Simulation summary

| formula | space group | case | theory | remark | volume [Å³/atom] | measured |
|---|---|---|---|---|---|---|
| Y2Ti2O7 (yttrium dititanate) | Cmc21, #36 | - | r2SCAN meta-GGA | - | 11.8 | Y2Ti2O7 (Fd-3m): volume 11.70 Å³/atom (293 K, diffraction) |
| ordered CoGa0.5Al0.5 | P4/mmm, #123 | - | PET-OMAD-S (machine-learned potential) | - | 11.3 | - |
| RbBiZnO3 | P21/m | - | r2SCAN meta-GGA | - | 18.6 | - |
| AsBa2SbZn | P21/m, #11 | - | r2SCAN+rVV10 | - | 34.5 | - |
| InK6Sn2 | R-3m, #166 | - | r2SCAN meta-GGA | - | 43.1 | - |
| B11 TiAg | P4/nmm | +1.6% uniaxial strain along [110] | HSE06 hybrid DFT | - | 17.3 | unstrained TiAg (P4/mmm): volume 17.17 Å³/atom (diffraction) |
| Al12HfMg16 | R3m, #160 | - | r2SCAN meta-GGA | - | 19.5 | - |
| Cd2MnZn4 | I4/mmm, #139 | - | GGA-PBEsol | not the ground state | 16.0 | - |
| AsLa3S3 | P21/m, #11 | - | HSE06 hybrid DFT | - | 29.0 | - |
| LaOSn | P4/nmm, #129 | - | MACE-MPA-0 (machine-learned potential) | - | 23.1 | - |
| Be2Cl6CsGa | C2/c, #15 | - | r2SCAN+rVV10 | - | 29.9 | - |
| PRhTa | Pnma, #62 | - | r2SCAN meta-GGA | - | 14.1 | - |